[r2SCAN meta-GGA] Nb2Pd9Bi [P4/mmm]: lattice parameter a = 3.975 Å, lattice constant c = 12.20 Å
[r²SCAN+U] BaCrP2O7 [P-1], at 300 K: 50% thermal conductivity accumulation frequency at 100 nm grain size = 63 cm^-1, 90% thermal conductivity accumulation frequency at 100 nm grain size = 335 cm^-1
[MACE-MPA-0 (machine-learned potential)] LiSc2NbO6 (lithium scandium niobium oxide) [R3], +4.5% biaxial strain in the (0001) plane (remark: without LO-TO splitting): highest phonon wavenumber at q = 0 (without LO–TO splitting) = 674 cm^-1
[r²SCAN with HSE06 band edges] scheelite-type YTaO4, Y interstitial (Y_i), in the growth that favours it most (remark: further charges may be stable): formation energy at the VBM for charge state +3 = -5.76 eV, formation energy at the VBM for charge state +2 = -1.77 eV
[r2SCAN meta-GGA] Hf2Fe12P7 [P-6]: ΔE_f = -0.5 eV/atom
[r²SCAN+rVV10 shifted to the HSE06 gap] Mg4Te3S [Pmm2]: calculated absorption onset relative to the band gap = 0.44 eV, direct-transition absorption onset at α = 10 × 10⁴ cm⁻¹ = 4.35 eV, direct contribution to the absorption coefficient at 589 nm = 0.00 per μm, theoretical maximum power conversion efficiency of a 0.5 μm thick solar cell from direct absorption = 4.1 %
[PBEsol+SOC] PuCo2 [Fd-3m] (remark: doubtful: the run may have ended in a false, metastable or unconverged electronic or spin state): magnetization M = 0.0 μ_B/atom
[r2SCAN meta-GGA] Mg3AgGa2 [P4/mmm]: product of resistivity and electron mean free path along the least favourable axis = 11.2 ×10⁻¹⁶ Ω m²
[r²SCAN+rVV10] La2Pd2Se (lanthanum palladium selenide) [R-3m]: Fermi-level density of states = 0.12 per eV per atom
[r²SCAN with HSE06 band edges] largely disordered NiTi gate on a-ZrO2, with 2 O/nm² at the interface (remark: a learned potential made the glass; doubtful): Schottky barrier Φ_p = 4.088 eV
[HSEsol] Au-Cu-Sn-Bi compound AuCu5Sn3Bi3 [P3m1]: density of electronic states g(E) within roughly 0.4 eV on either side of the Fermi level = 0.339 states/eV per atom
[r2SCAN meta-GGA] TlHF2 [R-3m]: ΔE_f = -1.8 eV/atom
[r2SCAN meta-GGA] AgTi2(AsO4)3 [R-3c]: valence-band separation E_v1 − E_v2 = 0.00 eV
[DFT-LDA] sinoite (Si2N2O), -0.8% biaxial strain in the (100) plane: calculated lowest direct band-gap energy E_dir = 5.052 eV
[r²SCAN with spin–orbit coupling] Y2SiO5 [P21/c]: bandgap (r2SCAN, SOC included) = 5.41 eV [observed: Y2SiO5 (C2/c): optical gap = 6.69 eV (8 K)]
[HSE06 hybrid DFT] NbOI2 [C2], (100) face, top layer I, then I and Nb2O2, from the bulk band edges: surface ionization potential (IP) = 5.8 eV
[r²SCAN+rVV10] Cs2NaBiCl6 [Fm-3m]: CBM effective mass = 0.66 m_0
[DFT (PBEsol)] Zr6CuP2 (zirconium copper phosphide) [P-62m]: minimum optical phonon frequency ω_min at the Γ point (imaginary modes negative) = 117.0 cm^-1
[r2SCAN meta-GGA] LaY2ScSe4 (lanthanum yttrium scandium selenide) [P2/m]: ratio of absorption cross-section to particle volume for a small sphere suspended in water at wavelengths of 400 to 700 nm = 44 μm²/μm³, ratio of absorption cross-section to particle volume for a small sphere suspended in water at wavelengths of 700 to 1350 nm = 10 μm²/μm³
[r2SCAN meta-GGA] Ag2Al2SeS3 [C2]: one-dimensional rms displacement of Ag atoms at 0 K = 0.055 Å, one-dimensional rms displacement of Al atoms at 0 K = 0.053 Å, one-dimensional rms displacement of Se atoms at 0 K = 0.045 Å, one-dimensional rms displacement of S atoms at 0 K = 0.053 Å
[r2SCAN meta-GGA] BaBPO5 [P3121]: square of the largest thickness-shear coupling factor k = 0.8 %, maximum e_31,f = 0.26 C/m2, maximum energy harvesting figure of merit = 1.0 GPa
[r2SCAN meta-GGA] Co-Ni-Rh compound Co4Ni2Rh3 [C2/m]: average net Bader charge per Co atom = 0.24 e, average net Bader charge per Ni atom = 0.00 e, average net Bader charge per Rh atom = -0.32 e
[r2SCAN meta-GGA] B2 NiAl [Pm-3m]: nearest-neighbour bond length d(Ni–Al) = 2.48 Å
[r2SCAN meta-GGA] Ca2InRuO6 (calcium indium ruthenium oxide) [P21/c]: elastic stiffness constant C44 = 85.7 GPa, elastic stiffness constant C55 = 66.8 GPa, elastic stiffness constant C66 = 81.0 GPa, elastic stiffness constant C15 = -2.0 GPa, elastic stiffness constant C25 = 6.6 GPa, elastic stiffness constant C35 = -7.7 GPa
[HSE06 with spin–orbit coupling] LiInRh4O8 (lithium indium rhodium oxide) [F-43m], holes: absolute Seebeck coefficient S(T = 600 K) at doping level N = 1e+18 cm⁻³ = 851 μV/K, absolute Seebeck coefficient S(T = 600 K) at doping level N = 1e+19 cm⁻³ = 652 μV/K, absolute Seebeck coefficient S(T = 600 K) at doping level N = 1e+20 cm⁻³ = 454 μV/K, absolute Seebeck coefficient S(T = 600 K) at doping level N = 1e+21 cm⁻³ = 259 μV/K
[r²SCAN+U] AgCo2F6 [P-1]: effective mass of holes in a direction inclined at 2° to [1−10] = 3.5 m_0, effective mass of holes in a direction inclined at 9° to [110] = 8.6 m_0, valence-band hole effective mass at an angle of 7° to the reciprocal axis c* = 46 m_0
[r²SCAN with spin–orbit coupling] AgVTeO6 [P-31c], electrons (remark: The undoped crystal's own electrons and holes change the coefficient by 10 μV/K or more up to 10¹⁹ per cm³ at 300 K, up to 10²⁰ at 600 K and up to 10²⁰ at 900 K, and the second set's often at heavier doping and lower temperature too. Those values hang on the gap, and on giving electrons and holes the same relaxation time. r2SCAN usually makes a gap too narrow. HSE06 gives these bands a gap of 1.08 eV): absolute Seebeck coefficient S(T = 600 K) at doping level N = 1e+18 cm⁻³ = -62 μV/K, absolute Seebeck coefficient S(T = 600 K) at doping level N = 1e+19 cm⁻³ = -77 μV/K, absolute Seebeck coefficient S(T = 600 K) at doping level N = 1e+20 cm⁻³ = -158 μV/K, absolute Seebeck coefficient S(T = 600 K) at doping level N = 1e+21 cm⁻³ = -74 μV/K
[r²SCAN+rVV10] C8H7KS2 [P21/c]: electric field gradient V_zz at K = 0.79 ×10²¹ V/m², EFG asymmetry parameter η at the K site = 0.64, abs(C_Q) for K = 1.16 MHz, highest NQR transition frequency for K = 0.616 MHz
[r2SCAN meta-GGA] LaMnN2 (lanthanum manganese nitride) [Pmmn]: centroid of the La-projected phonon DOS = 135 cm^-1, centroid of the Mn-projected phonon DOS = 238 cm^-1, centroid of the N-projected phonon DOS = 410 cm^-1
[r2SCAN meta-GGA] Sc2Pt on GaAs(001): interface energy E_int = -0.27 J/m^2
[r²SCAN with HSE06 band edges] MgCd2S3 (magnesium cadmium sulfide) [Imm2], S-site vacancy (VS), site 4d at 0 0.16 0.24: transition level (0/+2) above E_v = 1.46 eV, transition level (0/+2) below E_c = 1.32 eV
[r²SCAN with HSE06 band edges] Ca3Al3NbSi2O14 [P321], O vacancy, site 2d at 1/3 2/3 0.78, in the growth that favours it most (remark: further charges may be stable): formation energy at the VBM for charge state +2 = -5.88 eV, formation energy at the VBM for charge state +1 = -1.47 eV, formation energy at the VBM for charge state 0 = 1.94 eV